Zn3STe2 (Imm2)
functional: SevenNet-0+D3(BJ) (machine-learned potential)
lowest zone-centre optic mode frequency (negative when imaginary): 44.98 cm-1

Sc4PdNi2Cu (R-3m), strained +3% in shear between [0001] and [1-100]
functional: PET-OMAD-S (machine-learned potential)
lowest zone-centre optic mode frequency (negative when imaginary): 77.54 cm-1

RaSnF6 (R-3), 6 GPa
functional: DFT-r2SCAN
lowest zone-centre optic mode frequency (negative when imaginary): 108.3 cm-1
mean high-frequency relative permittivity: 2.452
n_avg (long-wavelength limit, mean over directions): 1.566
linear birefringence (e-ray index minus o-ray index): 0.029

In2Al2PBi3 (P3m1)
functional: PET-MAD-S 1.6 (machine-learned potential)
lowest zone-centre optic mode frequency (negative when imaginary): 24.88 cm-1

CaMgPd2Ga2 (P-3m1)
functional: DFT-PBEsol
lowest zone-centre optic mode frequency (negative when imaginary): 75.20 cm-1
ρ_ab (phonon-limited, 300 K): 11.85 uOhm cm
c-axis electron-phonon resistivity at room temperature: 46.50 uOhm cm
λ_e-ph: 0.578
electron mean free path at room temperature: 8.798 nm

FeNi7 (Fm-3m), at the lattice parameters of FePd7
functional: EAM (force field)
lowest zone-centre optic mode frequency (negative when imaginary): 46.54 cm-1

gurimite (Ba3V2O8)
functional: DFT-PBEsol
lowest zone-centre optic mode frequency (negative when imaginary): 29.17 cm-1
mean high-frequency relative permittivity: 4.032
n_avg (long-wavelength limit, mean over directions): 2.008
linear birefringence (e-ray index minus o-ray index): 0.013

CuVF6 (R-3)
functional: DFT-PBEsol
lowest zone-centre optic mode frequency (negative when imaginary): 104.3 cm-1

CuZnBi (F-43m)
functional: DFT-PBEsol
lowest zone-centre optic mode frequency (negative when imaginary): 97.74 cm-1

MgTi2Pd3 (P4/mmm)
functional: DFT-PBEsol
lowest zone-centre optic mode frequency (negative when imaginary): 78.95 cm-1
ρ_ab (phonon-limited, 300 K): 33.51 uOhm cm
c-axis electron-phonon resistivity at room temperature: 24.65 uOhm cm
λ_e-ph: 0.555
electron mean free path at room temperature: 3.638 nm

FrGaO2 (I-42d)
functional: PET-MAD-S 1.6+D3(BJ) (machine-learned potential)
lowest zone-centre optic mode frequency (negative when imaginary): -52.76 cm-1

Y4Ti4Sn3Ge (I4mm)
functional: PET-OMat-S (machine-learned potential)
lowest zone-centre optic mode frequency (negative when imaginary): 76.24 cm-1

TaRhCoCu (F-43m)
functional: PET-OMat-S (machine-learned potential)
lowest zone-centre optic mode frequency (negative when imaginary): 158.8 cm-1

zinc-blende BeSe (F-43m), (001)-plane biaxial strain: +1%, cell clamped out of plane
functional: DFT-r2SCAN
lowest zone-centre optic mode frequency (negative when imaginary): 481.4 cm-1
mean high-frequency relative permittivity: 5.548
n_avg (long-wavelength limit, mean over directions): 2.355
linear birefringence (e-ray index minus o-ray index): -0.008
measured: unstrained BeSe (F-43m): electronic permittivity = 6.1

L12 FePd3, (110) in-plane biaxial strain of +3%
functional: DFT-HSE06
lowest zone-centre optic mode frequency (negative when imaginary): 102.0 cm-1

Ga2SSe2 (Cm)
functional: PET-OMat-S+D3(BJ) (machine-learned potential)
lowest zone-centre optic mode frequency (negative when imaginary): 54.97 cm-1

RaCd2Sb2 (P-3m1)
functional: DFT-PBEsol
lowest zone-centre optic mode frequency (negative when imaginary): 37.17 cm-1

Ti2Zr4B3C (C2)
functional: DFT-r2SCAN
lowest zone-centre optic mode frequency (negative when imaginary): 156.5 cm-1

BaBi2 (Cmcm)
functional: MACE-MPA-0 (machine-learned potential)
lowest zone-centre optic mode frequency (negative when imaginary): -62.28 cm-1

FeRhPt4 (Amm2)
functional: DFT-r2SCAN
remark: doubtful
lowest zone-centre optic mode frequency (negative when imaginary): 71.88 cm-1

TeSe3O12 (P2), +4.5% shear strain between [001] and [010]
functional: DFT-r2SCAN
lowest zone-centre optic mode frequency (negative when imaginary): 76.81 cm-1
mean high-frequency relative permittivity: 4.479
n_avg (long-wavelength limit, mean over directions): 2.116

VSi2 (Fddd), -1.5% biaxial strain in the (100) plane
functional: DFT-PBEsol
lowest zone-centre optic mode frequency (negative when imaginary): 199.9 cm-1

NbWSSe3 (P3m1), (0001) in-plane biaxial strain of +1.6%
functional: rVV10
lowest zone-centre optic mode frequency (negative when imaginary): 20.18 cm-1

Mo2P3 (P-6m2), (0001) in-plane biaxial strain of +1.5%
functional: HISS
lowest zone-centre optic mode frequency (negative when imaginary): 154.6 cm-1